{"compound": "InCa₂", "space_group": "Cmcm, No. 63", "system": "external pressure of 3 GPa", "method": "TASK", "computed band gap [eV]": 0.00}
{"compound": "NpIn₂TlBr₆", "space_group": "R3, No. 146", "method": "r2SCAN+U", "minimum Np–Br interatomic distance [Å]": 2.89, "minimum In–Br interatomic distance [Å]": 3.21, "minimum Tl–Br interatomic distance [Å]": 3.27}
{"compound": "Ba₂Si₃O₈ (102) surface", "space_group": "P2₁, No. 4", "system": "terminated by 2 Ba, with 2 O and 2 O beneath, from the bulk band edges", "method": "HSE", "surface ionization energy [eV]": 5.07}
{"compound": "BaTeF₆", "space_group": "C2/m, No. 12", "system": "at the lattice parameters of SrTeF₆", "method": "AK13", "remark": "doubtful: a control may not isolate what it is meant to, or may not be quite as described", "computed band gap [eV]": 5.01}
{"compound": "CaLaNi2Ge4", "space_group": "Amm2", "method": "r²SCAN", "Bader partial charge averaged over Ca sites [e]": 1.40, "Bader partial charge averaged over La sites [e]": 1.50, "Bader partial charge averaged over Ni sites [e]": -0.48, "Bader partial charge averaged over Ge sites [e]": -0.49}
{"compound": "VSr₂S₄", "space_group": "Pnn2, No. 34", "method": "r2SCAN+rVV10", "shear modulus G [GPa]": 18.0, "Young's modulus of elasticity [GPa]": 46.8, "lateral contraction ratio ν": 0.30, "ρ_calc [g/cc]": 3.31, "inverse volume compressibility [GPa]": 38.7, "universal anisotropy index A^U": 0.42}
{"compound": "AlNi₈Ge₂", "space_group": "Immm, No. 71", "method": "r²SCAN", "Bader partial charge averaged over Ni sites [e]": -0.29, "Bader partial charge averaged over Al sites [e]": 2.01, "Bader partial charge averaged over Ge sites [e]": 0.13}
{"compound": "Cr₂Li₃Na₃F₁₂ garnet", "method": "r2SCAN+U", "minimum Li–F interatomic distance [Å]": 1.84, "minimum Cr–F interatomic distance [Å]": 1.92, "minimum Na–F interatomic distance [Å]": 2.37}
{"compound": "TiZr₃Pb₄O₁₂", "space_group": "Cm, No. 8", "method": "r²SCAN", "computed band gap [eV]": 3.36}
{"compound": "zinc-blende MgSe", "method": "GGA-PBEsol", "remark": "without LO-TO splitting", "maximum zone-center phonon frequency (no LO-TO splitting) [cm-1]": 271}
{"compound": "TiZnBaSe₄", "space_group": "P4/nbm, No. 125", "system": "holes", "method": "r2SCAN+SOC", "maximum PF/τ at 300 K [×10¹⁰ W/(m K² s)]": 8.3, "maximum PF/τ at 600 K [×10¹⁰ W/(m K² s)]": 18}
{"compound": "YPd2Si2", "space_group": "I4/mmm", "method": "r²SCAN", "remark": "without LO-TO splitting", "maximum zone-center phonon frequency (no LO-TO splitting) [cm-1]": 438}
{"compound": "Pd₂CaSi₂", "space_group": "P4/nmm, No. 129", "method": "r²SCAN", "n(Pd 4d) per atom summed over filled states": 9.3, "DOS-weighted average of E − E_F over occupied Pd 4d states [eV]": -4.14, "n(Si 3p) per atom summed over filled states": 3.1, "DOS-weighted average of E − E_F over occupied Si 3p states [eV]": -3.41}
{"compound": "Al₂Ti₃", "space_group": "R3̄m, No. 166", "method": "r²SCAN", "L*": 78, "a*": 1, "CIELAB b*": 0.00, "CIELAB chroma C*": 1}
{"compound": "SnHf₂SSe₅", "space_group": "P3m1, No. 156", "method": "r2SCAN50", "computed band gap [eV]": 3.20}
{"compound": "CrDy₃O₆", "space_group": "R3̄, No. 148", "method": "r²SCAN", "remark": "with a line 92% as strong at 450 cm⁻¹", "wavenumber of the strongest IR band [cm-1]": 360}
{"compound": "AgNi2Se3", "space_group": "P-3m1", "method": "r²SCAN", "V_zz(Ag) [×10²¹ V/m²]": -2.81, "(V_xx − V_yy)/V_zz at the Ag site": 0.00, "V_zz(Se) [×10²¹ V/m²]": 8.98, "(V_xx − V_yy)/V_zz at the Se site": 0.97}
{"compound": "GaBa₄Si₃", "space_group": "Pmm2, No. 25", "method": "r²SCAN", "saturation magnetization [T]": 0.019, "spin polarization at the Fermi level [%]": -28}
{"compound": "Mg6SnAl", "space_group": "P4/mmm", "system": "+1.5% biaxial strain in the (100) plane", "method": "DFT-LDA", "density of states N(E) averaged over approximately E_F ± 0.2 eV [states/eV per atom]": 0.425}
{"compound": "Sc₀.₃₇₅La₀.₆₂₅VO₄", "space_group": "I4₁/amd, No. 141", "system": "random alloy", "method": "r²SCAN", "E_f [eV atom⁻¹]": -3.20}
{"compound": "Ga–In–Zn–O glass (17.3 at.% Ga, 13.5 at.% In, 11.4 at.% Zn and 57.7 at.% O)", "method": "r2SCAN+rVV10", "remark": "a learned potential made the glass", "k_min(300 K) in the Cahill-Pohl model [W/(m·K)]": 0.91, "high-temperature limit of the Cahill-Pohl minimum thermal conductivity [W/(m·K)]": 1.0, "longitudinal sound speed c_L [km s⁻¹]": 4.86, "shear wave velocity [km s⁻¹]": 2.49}
{"compound": "BiCa", "space_group": "P6₃/mmc, No. 194", "method": "r2SCAN+rVV10", "DOS at E_F [per eV per atom]": 0.25}
{"compound": "Hf–Ti–La–Si–O glass (14.4 at.% Hf, 12 at.% Ti, 6.2 at.% La, 1.7 at.% Si and 65.6 at.% O)", "method": "r2SCAN+rVV10", "remark": "a learned potential made the glass", "ε_∞": 4.50, "static dielectric constant": 23.1}
{"compound": "ZrY₂PbO₆", "space_group": "R3, No. 146", "method": "r²SCAN", "ρ_calc [g/cc]": 6.50, "cohesion energy [eV atom⁻¹]": 6.63}
{"compound": "AlAgS₂", "space_group": "R3m, No. 160", "method": "DD-RSH-CAM", "computed minimum direct band gap [eV]": 2.933, "expt.": "AlAgS2 (I-42d): band gap = 3.19 eV (single crystal, 300 K, thermoreflectance)"}
{"compound": "vacancy-ordered double perovskite PtCs₂I₆", "method": "r2SCAN+rVV10", "shear modulus G [GPa]": 7.9, "Young's modulus of elasticity [GPa]": 20.2, "lateral contraction ratio ν": 0.27, "ρ_calc [g/cc]": 5.58, "inverse volume compressibility [GPa]": 14.5, "universal anisotropy index A^U": 0.72}
{"compound": "film of rock-salt TbTe (100) on ε-Cu₁₅Si₄ (100)", "method": "r2SCAN+rVV10", "work of separation [J/m²]": 1.69, "shortest interatomic distance across the interface [Å]": 2.60, "contact potential difference [eV]": -1.37}
{"compound": "CaNb₂O₁₁P₂", "space_group": "C2/c, No. 15", "system": "holes", "method": "HSE06+SOC", "maximum PF/τ at 300 K [×10¹⁰ W/(m K² s)]": 4.8}
{"compound": "Ba3SrTa2O9", "space_group": "P-3m1", "system": "(01-11) surface, ending in half a plane of BaO over Ba", "method": "r²SCAN", "surface formation energy [J/m²]": 0.89}
{"compound": "InPd₂Zr₂Sb", "space_group": "I4̄2d, No. 122", "system": "for T = 600 K", "method": "r²SCAN", "κ_lat [W/(m·K)]": 5.7, "lattice thermal conductivity without isotope scattering [W/(m·K)]": 5.8, "phonon thermal conductivity κ_ph in grains of size 100 nm [W/(m·K)]": 3.9, "phonon thermal diffusivity [mm²/s]": 3.0, "constant-volume heat capacity [MJ/(m³ K)]": 1.91, "heat-capacity-weighted anharmonic linewidth (% of frequency)": 1.0}
{"compound": "Cd₂SbBr", "space_group": "I4̄2d, No. 122", "method": "r2SCAN+rVV10", "energy above the convex hull [meV per atom]": 77, "cohesion energy [eV atom⁻¹]": 2.09, "ρ_calc [g/cc]": 5.19, "energy of formation including the spin-orbit interaction [eV atom⁻¹]": -0.354}
{"compound": "film of tetragonal Nb₄O₅ (100) on tetragonal AlInP₂ (100) [zincblende (110)]", "method": "r2SCAN+rVV10", "remark": "this method failed a lab check: work of separation", "work of separation [J/m²]": 2.25}